First-principles data

formula	symmetry	theory	remark	formation energy [eV/atom]	expt.
Be2(BO3)(OH)	Pbca	r2SCAN	-	-2.5	-
AlCrTiO6	P42nm	r2SCAN+U	-	-2.6	-
LaRu3Si2	No. 191	r2SCAN	-	-0.7	-
LaInF6	No. 225	r2SCAN	-	-3.6	-
Hf3Ni2Ga	No. 123	HSE06	-	-0.4	-
SrMoWS6	No. 12	PBEsol	-	-0.8	-
Ti3MoCu4	R-3m	PBEsol	-	0.0	-
Hf6ZnIn	No. 123	r2SCAN	-	-0.1	-
full-Heusler TiCo2Sn	-	PET-OMat-S (machine-learned potential)	-	-0.4	formation enthalpy -154 kJ/mol (powder, 298 K, high-temperature direct synthesis calorimetry)
Zr2W3Si4	No. 14	r2SCAN	-	-0.6	-
Al4GeO8	No. 12	r2SCAN+D3(BJ)-ATM	doubtful: it includes the strain energy of another functional's geometry	-3.0	-
MnZrV2O6	No. 1	r2SCAN+U	-	-2.8	-
MgCdB4C4	No. 10	r2SCAN	-	0.0	-
NbAgIn2	No. 123	r2SCAN	-	0.0	-
AlSn4Se6	No. 1	r2SCAN+rVV10	-	-0.5	-
Mg2PdF6	No. 162	r2SCAN	-	-3.0	-